DFT results

Hf2TaC3 (space group P-3m1)
functional: PET-OMAD-S (machine-learned potential)
third-law entropy at 298.15 K: 121.26 J/(mol K)

AlB2-type hafnium diboride (HfB2), under 2.5 GPa
functional: PBEsol
lowest optical phonon frequency at Γ (imaginary shown as negative): 456.1 cm⁻¹
mean linear expansion coefficient α at 300 K: 4.506 10⁻⁶/K
α_⊥c(300 K): 3.757 10⁻⁶/K
α_c at 300 K: 6.004 10⁻⁶/K
average Grüneisen parameter at 300 K: 1.353
heat capacity C_p at 300 K: 47.97 J/(mol K)
experiment: HfB2 (AlB2 type, P6/mmm) at ambient pressure: heat capacity 49.45 J/(mol K); HfB2 (P6/mmm) at ambient pressure: linear thermal expansion coefficient 5.2 10⁻⁶/K (in the basal plane, 300 K, high-temperature X-ray powder diffraction), linear thermal expansion coefficient 6.81 10⁻⁶/K (along c, 300 to 1000 K, X-ray diffraction); HfB2 (hexagonal, P6/mmm) at ambient pressure: linear thermal expansion coefficient 6.3 10⁻⁶/K

LiMnO2 (space group Pmmn)
functional: harmonic phonons (r2SCAN+U, with PBE+U's Born charges)
r²SCAN+U mean phonon frequency ⟨ω⟩: 363 cm⁻¹
highest lattice vibrational frequency from r2SCAN with a Hubbard U correction: 733 cm⁻¹
phonon zero-point energy E_ZP from r2SCAN with a Hubbard U correction: 67.6 meV/atom
vibrational heat capacity C_v at 298 K from r2SCAN+U harmonic phonons: 76.4 J/(mol K)

Mg₄TlAg₃ (space group Im3̄m, cubic)
functional: PBEsol
mean linear expansion coefficient α at 300 K: 24.12 10⁻⁶/K
average Grüneisen parameter at 300 K: 2.193
heat capacity C_p at 300 K: 201.36 J/(mol K)
third-law entropy at 298.15 K: 327.12 J/(mol K)